r2SCAN, harmonic, at constant volume gives SrNiSi3 (I4mm) (element: Ni) a C_v (r2SCAN, harmonic, T = 298 K) of 112.5 J/(mol K).
GGA-PBEsol predicts that ordered Cd0.5Zn0.5Se (P-4m2) has a lowest optical phonon frequency at Γ (imaginary shown as negative) of 52.47 1/cm, a mean linear thermal expansivity at 300 K of 5.728 ppm/K, a Grüneisen parameter at 300 K of 0.636, a heat capacity at 300 K under constant pressure of 47.92 J/(mol K) and an entropy (298.15 K) of 79.62 J/(mol K).
PBEsol, quasi-harmonic to first order, at constant pressure predicts that RbLiS (P4/nmm) has a C_p at 300 K (PBEsol) of 71.1 J/(mol K).
PET-MAD, anharmonic (SCPH), at 300 K, on a structure that the potential relaxed and DFT didn't predicts that Ta2O5 (tantala) (I41/amd) (temperature: 300) has a SCPH atomic volume at 300 K using a machine learning interatomic potential of 13.83 A^3/atom and a MLP-based SCPH phonon entropy S_ph at 300 K of 144.9 J/(mol K). In the lab, Ta2O5 (Pmmm) shows a volume of 12.73 Å³/atom (diffraction). In the lab, Ta2O5 (phase not stated) shows a standard entropy of 143.2 J/(mol K) (298 K).